Ca<sub>3</sub>Mg<sub>2</sub>FeC<sub>6</sub>O<sub>18</sub> (space group P-1, triclinic) | r2SCAN+U | V<sub>zz</sub> at the Mg nucleus -0.166 ×10²¹ V/m² | η<sub>Q</sub>(Mg) 0.43 | magnitude of C<sub>Q</sub>(Mg) 0.798 MHz | frequency of the uppermost Mg NQR line 0.232 MHz | V<sub>zz</sub> at the Fe nucleus 19.0 ×10²¹ V/m² | η<sub>Q</sub>(Fe) 0.15
Al<sub>5</sub>InLa<sub>5</sub> (space group P-6m2, hexagonal) | DFT (r2SCAN) | a-axis resistivity at 300 K 140 micro-ohm cm | resistivity ρ<sub>c</sub> at T = 300 K 150 micro-ohm cm
GaCdSbTe (space group Pmn2<sub>1</sub>, orthorhombic), temperature: 300 | r2SCAN+rVV10 | κ<sub>L</sub> along the highest-κ direction at 300 K (r2SCAN, BTE) 6.78 W/m·K | isotropic average of the lattice thermal conductivity tensor at 300 K without isotopic disorder (phonon Boltzmann equation, r2SCAN meta-GGA) 5.50 W/m·K | relative weight of four-phonon processes in the scattering of heat-conducting phonons at 300 K (r2SCAN Boltzmann transport) 19.2 % | phonon mean free path at which the normalized cumulative κ<sub>L</sub> reaches 0.5 (BTE with r2SCAN, T = 300 K) 113.2 nm | r2SCAN phonon thermal conductivity in the a direction at 300 K from Boltzmann transport theory 6.78 W/m·K | κ<sub>L</sub> along b at 300 K (r2SCAN, phonon BTE) 4.31 W/m·K
MnPb2 (space group I4/mcm) | DFT (PBEsol) (remark: not the ground state) | formation energy per atom 0.26 eV per atom
VNbO<sub>4</sub> (space group I4<sub>1</sub>md, tetragonal), 2p3/2 core orbital of vanadium | hybrid DFT (HSE06) | core-level-to-VBM binding energy difference 511.27 eV
Nb10Sn3Ge3 (space group Fmm2) | DFT (r2SCAN) | mean Bader charge on niobium atoms 0.63 e | mean Bader charge on tin atoms -0.99 e | mean Bader charge on germanium atoms -1.11 e
Zn<sub>4</sub>TiHf<sub>3</sub> (space group P4/mmm, tetragonal) | DFT (r2SCAN) | per-atom electron population of the occupied Hf(5d) states 3.6 | normalized first moment of the occupied Hf 5d projected density of states about E<sub>F</sub> -1.98 eV | per-atom electron population of the occupied Ti(3d) states 3.2 | normalized first moment of the occupied Ti 3d projected density of states about E<sub>F</sub> -1.43 eV | per-atom electron population of the occupied Zn(3d) states 9.9 | normalized first moment of the occupied Zn 3d projected density of states about E<sub>F</sub> -7.42 eV
amorphous Ta72Si28 oxide | r2SCAN+rVV10 (remark: a learned potential made the glass) | average Z*(O) -2.25 e | average Z*(Si) 3.92 e | average Z*(Ta) 5.82 e
P-3m1 TiTe2(0001) on I41/a NbO2(101) | r2SCAN+rVV10 with HSE06 band edges (remark: this method failed a lab check: a barrier's change between two metals on one substrate) | Schottky barrier height for electrons 0.313 eV | Schottky barrier height for holes 1.20 eV
Lu<sub>2</sub>O<sub>2</sub>S (space group P-3m1, trigonal) | DFT (r2SCAN) | computed band gap 3.48 eV [observed: band gap 4.48 eV (powder, diffuse reflectance)]
Sn<sub>2</sub>Ir<sub>2</sub>Mg (space group P-3m1, trigonal) | DFT (r2SCAN) | bulk modulus K 140 GPa
Cr<sub>4</sub>GdRb<sub>5</sub>O<sub>16</sub> (space group P2/m, monoclinic) | DFT (r2SCAN) | μ_Gd 6.87 μ_B